According to GGA-PBEsol, anatase (titanium dioxide) has a length of lattice vector a of 3.773 Å, a lattice constant c of 9.564 Å, a density ρ of 3.896 g/cm3, a mean distance to the closest neighbouring atom of 1.930 Å, a minimum first-shell distance around O of 1.930 Å and a maximum first-shell bond length around oxygen of 1.985 Å. Measurements on TiO2 (I41/amd) find a = 3.791, c = 9.523 Å (powder X-ray diffraction) and a density of 3.8 g/cm³ (anatase, specific gravity). At the Boltzmann equation in PET-MAD, on a structure that the potential relaxed and DFT didn't level, Zn2W3O8 [P63mc] (temperature: 300) shows a proportion of lattice thermal conductivity due to interband phonon tunnelling at room temperature (Boltzmann transport, machine-learned interatomic potential) of 2 %, a four-phonon scattering fraction for heat-carrying phonons at room temperature (BTE, MLIP) of 4 % and a cutoff MFP giving half of the total lattice thermal conductivity at room temperature by the BTE with a machine-learned force field of 72.0 nm. At the r2SCAN+U+rVV10 level, cobalt ruthenium iodide (CoRuI5) [No. 12] shows a formation energy from the elements of -0.2 eV/atom. According to r²SCAN, Na2MgSiS4 [Pc] has a maximum electromechanical coupling coefficient k_t² of 11.7 %, a maximum longitudinal piezoelectric coefficient d_33 of 35.2 pC/N, a highest longitudinal piezoelectric stress constant of 0.61 C m⁻², a maximum effective transverse piezoelectric coefficient e31,f of 0.82 C m⁻², a maximum longitudinal piezoelectric voltage coefficient of 386.7 mV m/N and a max. harvester FoM e31,f²/ε of 10.1 GPa. At the r2SCAN+rVV10 level, the (0001) surface of Rb2BaTe2 [P-3m1] shows a surface ionisation energy of 2.6 eV. According to HSE03, zinc blende silver iodide has a calculated E_g^dir of 2.283 eV. Measurements on it find a band gap of 2.8 eV (zincblende). According to GGA-PBE, TaNb [P4/nmm] (on the lattice of TaMo) has a density of states within about 0.2 eV of the Fermi energy of 1.223 states/eV per atom and a mean Fermi velocity ⟨v_F⟩ of 5.497 10⁵ m/s. According to r²SCAN, the Sc-Ni-Be compound ScNi4Be8 [No. 139] has a cell volume per atom of 10 Å3/atom. According to VASP (PBEsol with hybrid band edges), magnesium-doped GaN with a dopant concentration of 10^15.2 cm⁻³, annealed at 850 °C after growth at 950 °C, an anion share of 1 and a hydrogen partial pressure of 10^0 bar (remark: hydrogen from H2 or its compound with the anion, whichever gives it the lower chemical potential) has an acceptor energy level of 0.529 eV. At the r²SCAN level, CuZn4PS3 [No. 156] shows an effective electron mass m_n* in the direction of lowest mass of 0.21 mₑ, a heaviest principal electron mass of 0.23 mₑ, an electron density-of-states effective mass of 0.20 mₑ, an energy of the next band above the CBM at the same k-point, relative to the CBM of 0.71 eV, a closest approach in energy of the next band to the lowest conduction band in the vicinity of the CBM of 0.62 eV and an absolute CBM offset between spin channels of 0.00 eV. According to VASP (PBEsol), a crystal of WS2 grown under hydrogen at 10^0 bar, anion share 0.75 and a temperature of 1100 °C, with tantalum doping of 10^20.7 per cm³ (remark: hydrogen from H2 or its compound with the anion, whichever gives it the lower chemical potential) has a log10 hole carrier concentration (cm-3) of 20.70 and a supersaturation of the dopant of -0.230 eV. At the r²SCAN level, PbAl2O4 (lead aluminate) [No. 40] shows a cell volume per atom of 14 Å3/atom. As measured, PbAl2O4 (Ama2) has a volume of 14.14 Å³/atom (diffraction).